Simulation summary

We ran PBEsol on Rb2MnBr4 (Fmmm) (+2% uniaxial strain along [001], other dimensions held) (remark: doubtful) and found that its conduction-band effective mass is 4.78 m_0.
When a-H₃₄Si₃₄N₃₂ (density 2.326 g/cm³) is calculated with r2SCAN with HSE06's shift (remark: a learned potential made the glass; this method failed a lab check: refractive index), the n at 633 nm is 1.982.
We ran r2SCAN on TaZn₂ (No. 194) and found that its volume-normalised absorption cross-section of a small spherical particle in water over 400–700 nm is 17 μm²/μm³ and its volume-normalised absorption cross-section of a small spherical particle in water over 700–1350 nm is 3.8 μm²/μm³.
When Tl₆SI₄ (No. 128) is calculated with r2SCAN+rVV10, the linear pressure coefficient of Eg is -186 meV/GPa, the calculated dE_g/d ln V is 2.94 eV, the calculated dE_g^dir/d ln V is 2.94 eV and the bulk modulus under hydrostatic loading is 15.8 GPa.
When KNaMg2Si4O10F2 (C2/m) is calculated with r2SCAN, the volume per atom is 12.1 Å³ per atom. When it is measured, the volume is 12.02 Å³/atom (diffraction).
We ran HSE06 on Rb3La2HoTe6 (C2/m) (remark: 4f levels left out) and found that its calculated direct gap Eg^dir is 2.60 eV.
When KLiPbO₂ (No. 12) is calculated with r2SCAN+rVV10, the volume per atom is 17.3 Å³ per atom.
When AlWO₄ (No. 31) is calculated with PBEsol, the mass density is 7.00 g cm⁻³ and the E_hull (compound itself excluded from the hull) is 118 meV per atom. In the lab, AlWO4 (C2/m) shows a density of 7.69 g/cm³ (single crystal).
When a strontium vacancy defect (Vac_Sr) in SrSc₂S₄ (No. 62) (in the growth that favours it most) is calculated with r2SCAN with HSE06 band edges, the formation energy (charge +2, Fermi level at VBM) is 1.38 eV, the formation energy (charge +1, Fermi level at VBM) is 2.26 eV, the formation energy (charge 0, Fermi level at VBM) is 1.75 eV and the formation energy (charge -2, Fermi level at VBM) is 2.78 eV.
We ran r2SCAN on Hf₃Pd₄In (No. 123) and found that its maximum ρλ over the transport axes is 14.3 ×10⁻¹⁶ Ω m².
When BSe (No. 164) (on the lattice of BS) is calculated with r2SCAN+D3(BJ) (remark: doubtful: two programs disagree under rev-vdW-DF2), the calculated band gap is 2.12 eV.
We ran r2SCAN+rVV10 on CsAgHgTe₂ (No. 12) and found that its formation enthalpy is -0.54 eV atom⁻¹.
When SrPdGaSn (No. 160) is calculated with r2SCAN, the EFG Vzz (Sn) is -1.71 ×10²¹ V/m² and the tin electric field gradient (EFG) asymmetry parameter is 0.00.
When RbBiMnI₆ (No. 149) is calculated with r2SCAN+U+rVV10, the minimum Mn–I interatomic distance is 2.92 Å, the minimum Bi–I interatomic distance is 3.08 Å and the minimum Rb–I interatomic distance is 3.57 Å.
We ran r2SCAN on Sr₃Ni₂Ga₃ (No. 12) and found that its 46 component of the elastic stiffness tensor in Voigt notation is -1.7 GPa.
When LiTlHg₂Br₆ (No. 15) is calculated with r2SCAN+rVV10, the mean atoms-in-molecules (AIM) charge on Li is 0.90 e, the mean atoms-in-molecules (AIM) charge on Tl is 0.70 e, the mean atoms-in-molecules (AIM) charge on Hg is 0.73 e and the mean atoms-in-molecules (AIM) charge on Br is -0.51 e.